DFT results

With DFT (PBEsol), we obtain for CsCl-type CdLa (Pm-3m) a directionally averaged linear coefficient of thermal expansion (CTE) at 300 K of 11.06 ×10⁻⁶ K⁻¹, a Grüneisen constant γ at 300 K of 1.145, a constant-pressure heat capacity at 300 K of 51.46 J/(mol K) and an entropy at 298.15 K of 104.80 J/(mol K).
With PBEsol, harmonic, we obtain for orthorhombic ThScS3 (Cmcm) an ω_upper/ω_lower for the first phonon band gap (PBEsol, 1 if none) of 1.05, a ZPE (PBEsol) of 38.0 meV per atom, a S_vib (298 K, PBEsol) of 148.5 J/(mol K) and a vibrational heat capacity at 298 K from PBEsol harmonic phonon calculations of 113.5 J/(mol K).
Calculations on NiAs-type TiAs with PET-OMAD-S (machine-learned potential) yield a lowest optical phonon frequency at Γ (imaginary shown as negative) of 180.6 cm-1, a directionally averaged linear coefficient of thermal expansion (CTE) at 300 K of 12.58 ×10⁻⁶ K⁻¹, an in-plane (⊥ c) coefficient of linear thermal expansion at 300 K of 43.63 ×10⁻⁶ K⁻¹, a c-axis coefficient of thermal expansion (CTE) at 300 K of -49.53 ×10⁻⁶ K⁻¹, a Grüneisen constant γ at 300 K of 1.825 and a constant-pressure heat capacity at 300 K of 46.96 J/(mol K).
Calculations on trigonal Al2AsP (P3m1) with PET-OMAD-S (machine-learned potential) yield an entropy at 298.15 K of 100.56 J/(mol K).
With PET-OMAD-S (machine-learned potential), we obtain for hexagonal Pd5Sr (P6/mmm) a lowest optical phonon frequency at Γ (imaginary shown as negative) of 66.05 cm-1, a directionally averaged linear coefficient of thermal expansion (CTE) at 300 K of 11.73 ×10⁻⁶ K⁻¹, a Grüneisen constant γ at 300 K of 1.985, a constant-pressure heat capacity at 300 K of 146.70 J/(mol K) and an entropy at 298.15 K of 230.58 J/(mol K).
With a learned potential, harmonic, at constant volume, on a structure that the potential relaxed and DFT didn't, we obtain for rhombohedral Ca3NaSbO6 (R-3c) (element: Sb) a MLIP harmonic CV(298 K) of 218 J/(mol K).
Calculations on Heusler TiNi2Ga (Fm-3m) with DFT (PBEsol) yield a lowest optical phonon frequency at Γ (imaginary shown as negative) of 123.1 cm-1, a directionally averaged linear coefficient of thermal expansion (CTE) at 300 K of 12.02 ×10⁻⁶ K⁻¹, a Grüneisen constant γ at 300 K of 2.072, a constant-pressure heat capacity at 300 K of 97.68 J/(mol K) and an entropy at 298.15 K of 129.36 J/(mol K).
With DFT (PBEsol), we obtain for tetragonal Ru2AlTi (P4/mmm) an entropy at 298.15 K of 104.28 J/(mol K).
With PET-OMAD-S (machine-learned potential), we obtain for tetragonal SnCd3Te4 (P4/mmm) an entropy at 298.15 K of 405.92 J/(mol K).
Calculations on pyrite-type RhTe2 with PET-OMAD-S (machine-learned potential) yield a lowest optical phonon frequency at Γ (imaginary shown as negative) of 59.63 cm-1, a directionally averaged linear coefficient of thermal expansion (CTE) at 300 K of 9.062 ×10⁻⁶ K⁻¹, a Grüneisen constant γ at 300 K of 1.631, a constant-pressure heat capacity at 300 K of 72.99 J/(mol K) and an entropy at 298.15 K of 114.72 J/(mol K).
Calculations on LiBO2 (Pna21) with r2SCAN, quasi-harmonic to first order, at constant pressure, with the electrons' part, if any yield a constant-pressure heat capacity Cp at 300 K computed with the r2SCAN functional of 54.4 J/(mol K). When LiBO2 (P21/c) is measured, the heat capacity is 60.37 J/(mol K) (298.15 K).
Calculations on orthorhombic Rh2CaSrSi4 (Amm2) (element: Rh) with a learned potential, harmonic, on a structure that the potential relaxed and DFT didn't yield an upper-to-lower edge frequency ratio of the lowest phonon band gap (machine-learning potential, 1 if no gap) of 1, a zero-point energy from a machine-learned potential of 38.5 meV per atom, a vibrational entropy at 298 K from a machine-learning potential of 236.0 J/(mol K), a MLIP-predicted mean rhodium phonon frequency of 145 cm-1 and a MLIP-predicted per-axis RMS thermal displacement of Rh atoms at 298 K of 0.094 Å.
With PBEsol, quasi-harmonic to first order, at constant pressure, we obtain for La4ThP3S2 (I4/mmm) a PBEsol specific heat at constant pressure at 300 K of 239 J/(mol K).
Calculations on cubic BeSc (Pm-3m) with PBEsol, harmonic, at constant volume yield a vibrational heat capacity at 298 K from PBEsol harmonic phonon calculations of 42.6 J/(mol K).
With a learned potential, harmonic, at constant volume, on a structure that the potential relaxed and DFT didn't, we obtain for trigonal Ag3KS2 (P-3m1) (element: K) a MLIP harmonic CV(298 K) of 141.0 J/(mol K).
Calculations on Zr5CoPb3 (P63/mcm) with a learned potential, quasi-harmonic to first order, at constant pressure, on a structure that the potential relaxed and DFT didn't yield a Cp at 300 K (MLIP) of 219.6 J/(mol K).
With PET-OMAD-S (machine-learned potential), we obtain for tetragonal Cd2TeS (P-4m2) a directionally averaged linear coefficient of thermal expansion (CTE) at 300 K of 4.803 ×10⁻⁶ K⁻¹, a Grüneisen constant γ at 300 K of 0.516, a constant-pressure heat capacity at 300 K of 95.60 J/(mol K) and an entropy at 298.15 K of 169.36 J/(mol K).
Calculations on fcc Pb with DFT (PBEsol) yield a directionally averaged linear coefficient of thermal expansion (CTE) at 300 K of 23.63 ×10⁻⁶ K⁻¹, a Grüneisen constant γ at 300 K of 2.385, a constant-pressure heat capacity at 300 K of 26.46 J/(mol K) and an entropy at 298.15 K of 62.13 J/(mol K). When it is measured, the linear thermal expansion coefficient is 30 10⁻⁶/K, the Grüneisen parameter is 2.73 (293 K, from expansion), the heat capacity is 26.9 J/(mol K) (fcc, 293 K) and the standard entropy is 64.81 J/(mol K) (298.15 K).
With PET-OMAD-S (machine-learned potential), we obtain for chalcopyrite GaLiTe2 (I-42d) a lowest optical phonon frequency at Γ (imaginary shown as negative) of 42.22 cm-1, a directionally averaged linear coefficient of thermal expansion (CTE) at 300 K of 16.65 ×10⁻⁶ K⁻¹, a Grüneisen constant γ at 300 K of 1.053, a constant-pressure heat capacity at 300 K of 94.40 J/(mol K) and an entropy at 298.15 K of 154.08 J/(mol K). In experiments on it, the linear thermal expansion coefficient is 9.8 10⁻⁶/K (chalcopyrite, 303 to 563 K, variable-temperature powder XRD).
Calculations on La3Ge2Cl (Immm) with r2SCAN, harmonic, at constant volume yield a lattice specific heat at 298 K in the harmonic approximation (r2SCAN) of 145.2 J/(mol K).
With a learned potential, harmonic, on a structure that the potential relaxed and DFT didn't, we obtain for orthorhombic CsON3H2 (Pnma) an upper-to-lower edge frequency ratio of the lowest phonon band gap (machine-learning potential, 1 if no gap) of 1.25, a zero-point energy from a machine-learned potential of 148.0 meV per atom and a vibrational entropy at 298 K from a machine-learning potential of 180.6 J/(mol K).
Calculations on ZrTa2B6 (R-3m) with PET-OMAD-S (machine-learned potential) yield a directionally averaged linear coefficient of thermal expansion (CTE) at 300 K of 6.363 ×10⁻⁶ K⁻¹, a Grüneisen constant γ at 300 K of 1.657, a constant-pressure heat capacity at 300 K of 150.12 J/(mol K) and an entropy at 298.15 K of 131.58 J/(mol K).
Calculations on cubic ZnAg2Zr (Fm-3m) with DFT (PBEsol) yield a lowest optical phonon frequency at Γ (imaginary shown as negative) of 114.2 cm-1, a directionally averaged linear coefficient of thermal expansion (CTE) at 300 K of 13.56 ×10⁻⁶ K⁻¹, a Grüneisen constant γ at 300 K of 2.156, a constant-pressure heat capacity at 300 K of 100.20 J/(mol K) and an entropy at 298.15 K of 167.88 J/(mol K).
With DFT (PBEsol), we obtain for AlB2-type VB2 (at p = 10 GPa) a lowest optical phonon frequency at Γ (imaginary shown as negative) of 511.9 cm-1, a directionally averaged linear coefficient of thermal expansion (CTE) at 300 K of 4.576 ×10⁻⁶ K⁻¹, an in-plane (⊥ c) coefficient of linear thermal expansion at 300 K of 2.909 ×10⁻⁶ K⁻¹, a c-axis coefficient of thermal expansion (CTE) at 300 K of 7.910 ×10⁻⁶ K⁻¹, a Grüneisen constant γ at 300 K of 1.413 and a constant-pressure heat capacity at 300 K of 43.95 J/(mol K). When VB2 (P6/mmm) at ambient pressure is measured, the linear thermal expansion coefficient is 7.5 10⁻⁶/K (293 to 1273 K), the linear thermal expansion coefficient is 4.7 10⁻⁶/K (in the basal plane, 300 K, high-temperature X-ray powder diffraction) and the linear thermal expansion coefficient is 7.6 10⁻⁶/K. When VB2 (hexagonal, P6/mmm) at ambient pressure is measured, the heat capacity is 48.6 J/(mol K).
Calculations on rhombohedral Y2PaC2H3 (R-3m) with PBEsol, quasi-harmonic to first order, at constant pressure yield a PBEsol specific heat at constant pressure at 300 K of 130.4 J/(mol K).
Calculations on trigonal In3Pd2 (P-3m1) with DFT (PBEsol) yield a lowest optical phonon frequency at Γ (imaginary shown as negative) of 90.16 cm-1, a directionally averaged linear coefficient of thermal expansion (CTE) at 300 K of 13.89 ×10⁻⁶ K⁻¹, an in-plane (⊥ c) coefficient of linear thermal expansion at 300 K of 15.07 ×10⁻⁶ K⁻¹, a c-axis coefficient of thermal expansion (CTE) at 300 K of 11.52 ×10⁻⁶ K⁻¹, a Grüneisen constant γ at 300 K of 2.185 and a constant-pressure heat capacity at 300 K of 125.40 J/(mol K).
Calculations on Cu (Fm-3m) (at 1.5 GPa) with PET-OMAD-S (machine-learned potential) yield a directionally averaged linear coefficient of thermal expansion (CTE) at 300 K of 15.03 ×10⁻⁶ K⁻¹, a Grüneisen constant γ at 300 K of 2.061, a constant-pressure heat capacity at 300 K of 24.09 J/(mol K) and an entropy at 298.15 K of 31.35 J/(mol K). In experiments on Cu (Fm-3m) at ambient pressure, the linear thermal expansion coefficient is 16.5 10⁻⁶/K (298 K, CRC Handbook value), the Grüneisen parameter is 1.99 (ambient conditions) and the standard entropy is 33.17 J/(mol K) (298 K). In experiments on Cu (fcc, Fm-3m) at ambient pressure, the heat capacity is 24.5 J/(mol K) (293 K).
Calculations on orthorhombic Ga5Zn6Ca3 (Immm) with PBEsol, quasi-harmonic to first order, at constant pressure, with the electrons' part, if any yield a PBEsol specific heat at constant pressure at 300 K of 350 J/(mol K).
With PET-OMAD-S (machine-learned potential), we obtain for cubic SrF2 (Fm-3m) a directionally averaged linear coefficient of thermal expansion (CTE) at 300 K of 18.75 ×10⁻⁶ K⁻¹, a Grüneisen constant γ at 300 K of 1.747, a constant-pressure heat capacity at 300 K of 70.14 J/(mol K) and an entropy at 298.15 K of 82.71 J/(mol K). In experiments on it, the linear thermal expansion coefficient is 18 10⁻⁶/K (fluorite, 300 K), the Grüneisen parameter is 1.637 (fluorite, 295 K), the heat capacity is 69.9 J/(mol K) (295 K) and the standard entropy is 82.1 J/(mol K) (298 K).
Calculations on trigonal Ga2PN (P3m1) with PET-OMAD-S (machine-learned potential) yield an entropy at 298.15 K of 91.56 J/(mol K).
With PET-OMAD-S (machine-learned potential), we obtain for tetragonal HfZr2CN2 (I4/mmm) a lowest optical phonon frequency at Γ (imaginary shown as negative) of 150.0 cm-1, a directionally averaged linear coefficient of thermal expansion (CTE) at 300 K of 5.876 ×10⁻⁶ K⁻¹, a Grüneisen constant γ at 300 K of 1.553, a constant-pressure heat capacity at 300 K of 117.12 J/(mol K) and an entropy at 298.15 K of 117.72 J/(mol K).
Calculations on ε-HfH2 with DFT (PBEsol) yield a directionally averaged linear coefficient of thermal expansion (CTE) at 300 K of 5.589 ×10⁻⁶ K⁻¹, a Grüneisen constant γ at 300 K of 1.357, a constant-pressure heat capacity at 300 K of 29.511 J/(mol K) and an entropy at 298.15 K of 40.53 J/(mol K).